1. hexagonal ILi: hybrid DFT (HSE06) theoretical band gap E_g 5.47 eV [expt.: ILi (P63mc): optical gap = 6.12 eV (film, exciton spectrum)]
2. orthorhombic Bi₂Cs₂MgSr (space group Pccm): hybrid DFT (HSE06) theoretical band gap E_g 1.16 eV
3. zinc-blende OZn: DFT (LDA) theoretical band gap E_g 0.64 eV [expt.: band gap = 3.27 eV (zinc blende)]
4. rhombohedral AlSb (space group R3̄m), two-dimensional crystal, 2 layers: DFT (LDA) theoretical band gap E_g 0.00 eV [expt.: bulk AlSb (F-43m): band gap = 1.6 eV (300 K)]
5. AlB2-type Si₂Y, no spin: DFT (r2SCAN) theoretical band gap E_g 0.00 eV [expt.: Si2Y (phase not stated): band gap = 0 eV (metallic, no gap)]
6. monoclinic FeSSe (space group P2/m), 1 + 1 superlattice: DFT (PBE) theoretical band gap E_g 0.42 eV
7. rhombohedral BaNa₄P₂ (space group R3̄m): DD-r2SCANH with spin-orbit coupling theoretical band gap E_g 2.06 eV
8. CaGaSnH (space group P3m1): DFT (PBE) theoretical band gap E_g 0.19 eV
9. orthorhombic I₂O₅Sc₂Sr₃ (space group Cmmm): DD-r2SCANH with spin-orbit coupling theoretical band gap E_g 6.33 eV
10. V2OBr4 (space group C2/m): r2SCAN+rVV10 theoretical band gap E_g 0.00 eV
11. (Se5S3)(Br2)2 (space group Cm): hybrid DFT (HSE06) theoretical band gap E_g 2.56 eV
12. KGaH4 (space group I41/amd): hybrid DFT (HSE06) theoretical band gap E_g 5.31 eV